Simulation summary

Al5BeCo4Mn4 in Cmmm | r2SCAN | average volume per atom: 12.0 Å³ per atom
AlNiTh in P-62m | r2SCAN | average volume per atom: 19.3 Å³ per atom
D0a Cu3Ti | r2SCAN | average volume per atom: 12.6 Å³ per atom
TaB on AlGaSb2(001) | r2SCAN | interfacial energy: 2.14 J/m^2
AgHg2InS4 in Cm | r2SCAN + SOC (remark: The undoped crystal's own electrons and holes change the coefficient by 10 μV/K or more up to 10¹⁹ per cm³ at 300 K, up to 10²⁰ at 600 K and up to 10²⁰ at 900 K, and the second set's often at heavier doping and lower temperature too. Those values, of which some even have their sign reversed, hang on the gap, and on giving electrons and holes the same relaxation time. r2SCAN usually makes a gap too narrow. HSE06 gives these bands a gap of 0.68 eV) | intrinsic thermopower along the third most conductive direction at room temperature: -156 uV/K | intrinsic thermopower along the third most conductive direction at 600 K: -132 uV/K | intrinsic thermopower along the third most conductive direction at 900 K: -128 uV/K
Pd on Ge(001) | r2SCAN with HSE06 band edges | n-type Schottky barrier: 0.59 eV | p-type Schottky barrier: 0.07 eV [measured: Pd on Ge: Schottky barrier for electrons = 0.463 eV (single crystal, (111) face, 298 K, mean of many contacts, n-type Sb-doped 2.5e15 cm-3, C-V)]
GeSb4Se8 in F-43m | the study of doping limits (r2SCAN+rVV10, against HSE06's band edges) | depth of the n-type pinning level below the bottom of the conduction band: 0.06 eV
AuLaSb2 in P4/nmm | r2SCAN + SOC (remark: The undoped crystal's own electrons and holes change the coefficient by 10 μV/K or more up to 10²¹ per cm³ at 300 K, up to 10²¹ at 600 K and up to 10²¹ at 900 K, and the second set's often at heavier doping and lower temperature too. Those values, of which some even have their sign reversed, hang on the overlap, and on giving electrons and holes the same relaxation time. r2SCAN can close a real gap. HSE06 gives these bands no gap) | intrinsic thermopower at room temperature with a scattering rate proportional to the density of states: -37 uV/K | intrinsic thermopower at 600 K with a scattering rate proportional to the density of states: -52 uV/K | intrinsic thermopower at 900 K with a scattering rate proportional to the density of states: -60 uV/K
O14P2Sr2Te2Zn3 in P2_1/c, free holes | HSE06 + SOC (remark: The holes are so heavy that they may hop rather than move in bands, which the calculation assumes) | Seebeck coefficient (1e+18 cm⁻³ doping, 300 K): 753 uV/K | Seebeck coefficient (1e+19 cm⁻³ doping, 300 K): 555 uV/K | Seebeck coefficient (1e+20 cm⁻³ doping, 300 K): 356 uV/K | Seebeck coefficient (1e+21 cm⁻³ doping, 300 K): 152 uV/K
CoGaIrSc in F-43m | r2SCAN | shear modulus: 71.2 GPa | E: 185 GPa | lateral contraction ratio ν: 0.30 | mass per unit volume: 10.6 g/cm^3 | inverse volume compressibility: 157 GPa | elastic anisotropy (universal index): 0.64
Sr3YbIrO6 in R-3c | r2SCAN | effective mass of electrons along the crystallographic c axis: 3.8 m_0
SSe8 in C2 | strained cells' levels (r2SCAN, without spin-orbit coupling) | deformation potential constant for holes: 1.5 eV
TlPuO3(SeO3) in P1 | r2SCAN | minimum selenium–oxygen bond distance d_min: 1.71 Å | minimum plutonium–oxygen bond distance d_min: 1.78 Å | minimum thallium–oxygen bond distance d_min: 2.59 Å
B3Ba5FO9 in Pnma, r2SCAN-optimized structure | DD-RSH-CAM with spin-orbit coupling | calculated energy gap: 7.73 eV [measured: optical gap = 5.42 eV (orthorhombic, Sr5(BO3)3F type, single crystal, 80 K, optical absorption)]
Gd2H4Se in R-3m | r2SCAN shifted to the HSE06 gap | calculated absorption onset relative to the band gap: 0.45 eV | direct absorption onset at α = 10 μm⁻¹: 2.88 eV | optical absorption coefficient for vertical transitions at a wavelength of 589 nm: 0.00 per μm | photovoltaic efficiency limit of a 0.5 μm film from direct optical transitions: 9.6 %
NpSi in Pnma | r2SCAN | calculated energy gap: 0.00 eV
Ca4MgSi2N6 in Fddd, Si on Mg's site | HSE06 | (2+/0) charge transition level above the VBM: 2.42 eV | (2+/0) charge transition level below the CBM: 1.23 eV | acceptor ionization energy (0/1-): 2.98 eV | (0/1-) charge transition level below the CBM: 0.67 eV | (1-/2-) charge transition level above the VBM: 3.33 eV | (1-/2-) charge transition level below the CBM: 0.31 eV
ScMnZn17 in R3m | r2SCAN | N(EF): 0.26 per eV per atom
C2Sc3 in P-3m1 | LDA | average volume per atom: 15.6 Å³ per atom
Y2InSi2 in P4/mbm | r2SCAN | K0: 78 GPa
L12 Pd3Ti in Pm-3m, (111) biaxial strain, ε∥ = +1.5%, ε⊥ = 0 | HSE06 | lowest zone-center optical phonon frequency (negative if imaginary): 101.8 cm^-1
Ge4SiSn in Imm2, under 3 GPa | MACE-MPA-0 (machine-learned potential) | average volume per atom: 23.6 Å³ per atom
Mo2Ta in Cmcm | r2SCAN | ΔHf: -0.17 eV atom⁻¹
Au4CaSrZn2 in R-3m | r2SCAN | minimum gold–zinc bond distance d_min: 2.67 Å | minimum calcium–gold bond distance d_min: 3.08 Å | minimum strontium–gold bond distance d_min: 3.28 Å
α-alumina in R-3c, Va_O-Ge_Al complex | r2SCAN (remark: Ge_Al–v_O can rearrange into a lower defect) | (3+/1+) charge transition level above the VBM: 1.47 eV | (1+/0) charge transition level above the VBM: 4.87 eV | acceptor ionization energy (0/1-): 5.28 eV | (1-/2-) charge transition level above the VBM: 5.84 eV
RbSe3S in P-1 | r2SCAN+rVV10 | effective mass of electrons: 0.70 m_0
Br6MgTiTl in Cc | r2SCAN+U+rVV10 | average volume per atom: 31.6 Å³ per atom
c-boron nitride, biaxial ε∥ = -0.5%, (111) plane | r2SCAN | lowest zone-center optical phonon frequency (negative if imaginary): 1042 cm^-1 | direction-averaged lattice contribution to the thermal conductivity at room temperature: 867.0 W/(m K) | in-plane (⊥ c) lattice thermal conductivity at room temperature: 865.6 W/(m K) | c-axis phonon thermal conductivity κph at room temperature: 870.0 W/(m K) | κl,avg (300 K, no isotope scattering): 1924 W/(m K) [measured: unstrained BN (F-43m): thermal conductivity = 760 W/(m K) (300 K); unstrained BN (cubic, F-43m): thermal conductivity = 6 W/(cm K) (polycrystal)]
BaFPZn in P4/nmm, H_i, defect formation energy minimized over growth conditions | r2SCAN with HSE06 band edges | ΔHf (EF = E_VBM + Eg/2): 1.08 eV
a-LaO (atomic ratio La:O = 40:60), Mn_La, ⟨…⟩ over sites | HSE06 (remark: this method failed its lab check; a learned potential made the glass) | effective on-site correlation energy U at charge +1: 0.14 eV | effective on-site correlation energy U at charge 0: 1.21 eV
gallium arsenide in P4_2/mnm, at a temperature of 300 K | r2SCAN+rVV10 | lattice contribution to the thermal conductivity along a within one grain of size 100 nm: 8.8 W/(m K) | lattice thermal conductivity along the b axis within a single 100 nm grain: 8.8 W/(m K) | lattice thermal conductivity along the c axis within a single 100 nm grain: 13 W/(m K)
Hf2Zr4C3P3 in C2/c | r2SCAN | N(EF): 0.41 per eV per atom